{"formula": "monoclinic Ba₂TiO₄", "case": "C_{O} defect, site 4e, (x, y, z) = (0.14, 0.68, 0.64), μ limit with the lowest defect E_form", "xc": "r2SCAN with HSE06 band edges", "remark": "further charges may be stable", "charge-state 0 formation energy (EF at the VB maximum) [eV]": 3.84, "charge-state -1 formation energy (EF at the VB maximum) [eV]": 7.15}
{"formula": "YGaSi", "sg": "P6₃/mmc, No. 194", "xc": "r²SCAN", "computed E_gap [eV]": 0.00}
{"formula": "AgSnF₆", "sg": "P1̄, No. 2", "case": "-1.5% biaxial strain parallel to (001)", "xc": "r²SCAN", "lattice parameter c [angstrom]": 5.701, "density [g/cm^3]": 4.918, "mean nearest-neighbour (NN) spacing [angstrom]": 1.990, "minimum first-shell distance around Sn [angstrom]": 1.934, "d_max from Sn to its first coordination shell [angstrom]": 2.002, "strain perpendicular to the (001) plane [%]": 1.199, "expt.": "AgSnF6 (P-1): a = 5.204, b = 5.253, c = 5.632 Å (powder, on the paper's own axes)"}
{"formula": "NaMgF₃", "sg": "Pnma, No. 62", "xc": "diffusion Monte Carlo on cohesion (with LDA's fixed nodes)", "DMC atomization energy per atom [eV/atom]": 4.58}